DFT results

| compound | space group | case | method | remark | result | measured |
|---|---|---|---|---|---|---|
| LaCu2GaSn | P4/nmm, #129 | - | DFT (r2SCAN) | - | La 5d contribution to N(EF) in states per eV per La atom 0.71; La 4f contribution to N(EF) in states per eV per La atom 0.086; Cu 3d contribution to N(EF) in states per eV per Cu atom 0.11; Ga 4s contribution to N(EF) in states per eV per Ga atom 0.041; Ga 4p contribution to N(EF) in states per eV per Ga atom 0.38; Sn 5s contribution to N(EF) in states per eV per Sn atom 0.028 | - |
| Cr3Ir | Pm-3m | - | BEEF-vdW | - | near-Fermi-level density of states (DOS, window half-width ≈ 0.2 eV) 1.349 states/eV per atom; average band velocity magnitude at EF 3.850 10⁵ m/s; GH 107.1 GPa; Young's modulus E in the Hill approximation 283.9 GPa; C11 357.5 GPa; C12 226.4 GPa | - |
| LaCoPd2Ga4 | R-3m | - | DFT (r2SCAN) | - | mean net atomic charge of La from Bader analysis 1.48 e; mean net atomic charge of Co from Bader analysis -0.08 e; mean net atomic charge of Pd from Bader analysis -0.91 e; mean net atomic charge of Ga from Bader analysis 0.10 e | - |
| Na4Sr2GeP4 | Cc, #9 | - | r2SCAN+rVV10 shifted to the HSE06 gap | - | index of refraction at 589 nm along a principal axis tilted 20° from a 2.84; index of refraction at 589 nm for light polarized 21° from the c-axis 2.93; refractive index nb at 589 nm 2.94 | - |
| TlMnF3 | Pm-3m, #221 | - | PBEsol+DMFT | - | maximum long-time d-shell magnetic moment in the paramagnetic phase 4.906 μB; max. d-shell μ_inst 4.915 μB | - |
| Ru2B3 | P6_3/mmc, #194 | - | DFT (r2SCAN) | - | plasma energy 4.90 eV; r.m.s. Fermi speed 6.78 ×10⁵ m/s; resistivity–mean free path product (ρλ) 14.7 ×10⁻¹⁶ Ω m²; lowest plasma frequency ωp 4.26 eV; largest principal plasma frequency 5.19 eV; resistivity scaling figure of merit ρλ for the best axis 13.2 ×10⁻¹⁶ Ω m² | - |
| AcNbVO6 | C2 | - | r2SCAN+U | - | n-type DOS effective mass 13 m_0; effective density of states in the conduction band at 300 K 1.2e+21 cm^-3; energy offset of the next same-spin conduction band 0.03 eV; separation between the spin-up and spin-down conduction band minima 0.68 eV; hole effective mass mh* 9.3 m_0; density of states effective mass of holes 12 m_0 | - |
| PtCu2In | I-4m2, #119 | - | mBEEF | - | near-Fermi-level density of states (DOS, window half-width ≈ 0.2 eV) 0.313 states/eV per atom; average band velocity magnitude at EF 8.811 10⁵ m/s | - |
| Ba6GeO2 | C2/m, #12 | - | hybrid DFT (HSE06) | - | calculated band gap Eg 0.00 eV | - |
| stannite-type Cu2ZnSnSe4 | - | - | vdW-DF2 | - | volume per atom 26.4 Å3/atom | volume 22.93 Å³/atom (diffraction) |
| Nb5N6 | P6_3/mcm, #193 | - | DFT (r2SCAN) | - | density 7.45 g/cm^3; ΔE vs. competing phases -33 meV atom⁻¹; atomization energy per atom 6.82 eV per atom; N(EF) 0.41 per eV per atom | - |
| Mn4Se3Br2 | P-3m1, #164 | - | r2SCAN+rVV10 | - | E_f -0.86 eV per atom | - |
| Li2NiO6I | R3 | Cu substituting for Ni, 1 in 4 | DFT (LDA) | doubtful: it includes the strain energy of another functional's geometry | substitution energy 1.18 eV | - |
| Si5S6 | C2/m, #12 | under uniaxial strain of +1.6% in the [100] direction | DFT (r2SCAN) | - | near-Fermi-level density of states (DOS, window half-width ≈ 0.4 eV) 0.280 states/eV per atom; E_strain 0.347 meV atom⁻¹ | - |
| Ti10ZnSb5 | I422 | - | DFT (r2SCAN) | metallic, and in good metals electrons carry most of the heat | K/G 1.88; vl 5.68 km s⁻¹; vt 3.17 km s⁻¹; average acoustic velocity 3.53 km s⁻¹; Debye temperature 401 K; κ_min 0.97 W/m·K | - |
| BaMn2V2O8 | I41/acd | - | r2SCAN+U | - | magnetic moment per atom 0.00 μB per atom | - |
| Ni2Cu3Au4 | C2/m, #12 | - | DFT (r2SCAN) | - | number of 3d electrons per nickel atom in filled states 9.0; band center ε_3d − EF of occupied Ni states -1.02 eV; number of 3d electrons per copper atom in filled states 9.8; band center ε_3d − EF of occupied Cu states -2.54 eV; number of 5d electrons per gold atom in filled states 9.7; band center ε_5d − EF of occupied Au states -4.84 eV | - |
| amorphous Al80B20 oxide | - | - | r2SCAN+rVV10 | a learned potential made the glass; this method failed its lab check; its conductivities tend to be low | Allen-Feldman thermal conductivity at 300 K 1.36 W/m·K; thermal diffusivity α at 300 K 0.563 mm²/s | - |
| Tl2PbSnF6 | P1, #1 | Mössbauer signal from 119Sn nuclei | DFT (r2SCAN) | - | isomeric shift of Sn referred to CaSnO3 or SnO2 3.28 mm/s; quadrupole splitting (QS) at the Sn site 1.85 mm/s; electric field gradient Vzz at Sn -22.4 ×10²¹ V/m²; tin electric field gradient (EFG) asymmetry parameter 0.03 | - |
| Rh2PdPt9 | P4/mmm, #123 | - | DFT (r2SCAN) | - | volume per atom 15.1 Å3/atom | - |
| CaNiPuS3 | Cmcm | - | DFT (r2SCAN) | - | absolute value of eQV_zz/h at the nickel nucleus 8.13 MHz; highest Ni NQR frequency 4.57 MHz | - |
| TiTa2NiSi4 | Pm, #6 | - | GAM | - | calculated band gap Eg 0.00 eV | - |
| CuNCO | P21/m | +1.5% biaxial strain in the (001) plane | evGW@r2SCAN | - | calculated band gap Eg 5.71 eV | - |
| CdSe | R3m, #160 | - | r2SCAN+rVV10 and r2SCAN | signs depend on the cell's orientation | piezoelectric strain constant d15 -11.2 pC/N; piezoelectric strain constant d22 1.3 pC/N; piezoelectric strain constant d31 -3.8 pC/N; piezoelectric strain constant d33 7.2 pC/N | - |